Calculated properties

rubidium lanthanum tungstate [C2/m], vacant oxygen site (VO), site 4i at 0.49 0 0.65
functional: r2SCAN with HSE06 band edges
double acceptor level (-1/-2) above E_v: 4.66 eV
double acceptor level (-1/-2) below E_c: 0.53 eV

BaLa2MnN4 [Cmcm]
functional: DFT (r2SCAN)
Ba 5d contribution to N(E_F) in states per eV per Ba atom: 0.038
La 5d contribution to N(E_F) in states per eV per La atom: 0.089
La 4f contribution to N(E_F) in states per eV per La atom: 0.022
Mn 3d contribution to N(E_F) in states per eV per Mn atom: 0.29
N 2p contribution to N(E_F) in states per eV per N atom: 0.090

orthorhombic ZnSb [Pbca]
functional: r2SCAN+rVV10
effective mass of electrons: 0.07 mₑ
measured: electron mass = 0.15 m_e (density-of-states)

SrCaV(PO4)2 [P-1]
functional: r2SCAN+U
elastic tensor component C24: -8.2 GPa
elastic tensor component C25: 2.2 GPa
elastic tensor component C26: 6.7 GPa
elastic tensor component C34: 6.0 GPa
elastic tensor component C35: 4.9 GPa
elastic tensor component C36: 2.7 GPa

Sc3Co2Ge7 [Cmmm]
functional: DFT (r2SCAN)
average Bader charge of Sc: 1.56 e
average Bader charge of Co: -0.60 e
average Bader charge of Ge: -0.50 e

CdFeCr4S8 [F-43m]
functional: DFT (r2SCAN)
heat of formation: -0.97 eV/atom

zircon-type hafnium silicate, sodium interstitial (Na_{i})
functional: r2SCAN with HSE06 band edges
zero-phonon line (ZPL) for hole capture at q = 0: 6.32 eV
Franck–Condon shift for hole capture at charge 0: 0.52 eV
average vibrational quantum for hole capture by a center of charge 0: 95 meV
lower bound on the electron–phonon coupling strength (Huang–Rhys S) for hole capture at defect charge 0: 5.5
classical hole capture barrier from the configuration coordinate diagram (initial charge 0): 16.03 eV
vertical emission energy for radiative hole capture by the 0 state: 5.80 eV

ordered Mg0.5Hg0.5SiP2 [I-4], lanthanum on the mercury site (LaHg), in the growth that favours it most
functional: r2SCAN with HSE06 band edges
charge-state +1 formation energy (E_F at the VB maximum): 0.83 eV
charge-state -1 formation energy (E_F at the VB maximum): 5.21 eV
charge-state -2 formation energy (E_F at the VB maximum): 7.85 eV

CdZnTe2(001) with a V3Si overlayer
functional: r2SCAN with HSE06 band edges
remark: this method failed a lab check: a barrier's change between two contacts on one III–V crystal; this method failed a lab check: a barrier's change between two nitrides or other such compounds on Si or Ge
E_c − E_F at the interface: 0.71 eV
E_F − E_v at the interface: 0.76 eV

SrBi2ScO6 [R3]
functional: DFT (r2SCAN)
number of electrons in occupied 2p states per O atom: 5.0
oxygen 2p band centre (filled states only, Fermi level at zero): -3.01 eV

Sr3USc2P6 [C2/m]
functional: DFT (r2SCAN)
effective mass of electrons: 7.70 mₑ

Al6PAs5 [C222]
functional: DFT (PBEsol)
lowest ω_opt(Γ) (< 0 if imaginary): 88.64 cm⁻¹
orientationally averaged electronic relative permittivity ε_r,∞: 9.301
average κ_L at room temperature: 41.45 W/(m K)
mean phonon thermal conductivity κ_ph at room temperature, excluding phonon-isotope scattering: 41.45 W/(m K)
directionally averaged long-wavelength refractive index: 3.050

CuGaO2(01-12)/InGaAs2(100) [zincblende (110)] interface, lattice match 2
functional: r2SCAN+rVV10
W_sep: 0.572 J/m2
d_min (film–substrate): 2.31 Å
interface dipole potential step ΔV: -0.0149 eV

magnesium oxide, magnesium divacancy (VMg–VMg)
functional: PBE0
remark: v_Mg–v_Mg(-4) may not be converged
transition level (-3/-4) above E_v: 2.82 eV

BaZn2GaSn [I4mm]
functional: DFT (r2SCAN)
bulk elastic modulus: 51 GPa

YCuSe2 [P2/m], electron trapped by its own lattice distortion
functional: DFT (r2SCAN)
remark: no self-trapped carrier was found
polaron stabilization energy: 0.00 eV

zinc-blende GaBi [F-43m]
functional: r2SCAN+rVV10
number of electrons in occupied 4s states per Ga atom: 1.2
gallium 4s band centre (filled states only, Fermi level at zero): -6.59 eV
number of electrons in occupied 4p states per Ga atom: 2.0
number of electrons in occupied 6s states per Bi atom: 1.6
bismuth 6s band centre (filled states only, Fermi level at zero): -11.33 eV
number of electrons in occupied 6p states per Bi atom: 3.2

ordered Hf0.5Zr0.5VSi [I4mm], on the lattice of HfZrNb2Si2
functional: DFT (PBEsol)
theoretical E_gap: 0.00 eV

In(101)/SnS2(0001) interface
functional: r2SCAN+rVV10
d_min (film–substrate): 2.93 Å
interface dipole potential step ΔV: -1.34 eV

Rb6OBr4 [R-3c], electrons in the conduction band
functional: r2SCAN with spin–orbit coupling
thermopower at 900 K for a doping level of 1e+18 cm⁻³: -517 μV/K
thermopower at 900 K for a doping level of 1e+19 cm⁻³: -321 μV/K
thermopower at 900 K for a doping level of 1e+20 cm⁻³: -143 μV/K

A15 Zr3Sn
functional: MS-B86bl
mean atomic volume: 22.2 Å3/atom
measured: volume = 22.31 Å³/atom (diffraction)

ThMn4Al8 [I4/mmm]
functional: DFT (r2SCAN)
Th 6d contribution to N(E_F) in states per eV per Th atom: 0.45
Th 5f contribution to N(E_F) in states per eV per Th atom: 0.28
Mn 3d contribution to N(E_F) in states per eV per Mn atom: 0.68
Al 3p contribution to N(E_F) in states per eV per Al atom: 0.18

Cs2CeInCl6 [Pmmn]
functional: r2SCAN+U
number of electrons in occupied 5p states per Cs atom: 6.0
Cs 5p-band center vs. VBM (occupied states): -8.43 eV
number of electrons in occupied 5d states per Ce atom: 1.6
number of electrons in occupied 4f states per Ce atom: 1.2
Ce 4f-band center vs. VBM (occupied states): -0.20 eV
number of electrons in occupied 5s states per In atom: 1.9

KAgCdS2 [P2/c]
functional: PET-MAD-S 1.6+D3(BJ) (machine-learned potential)
mean atomic volume: 25.5 Å3/atom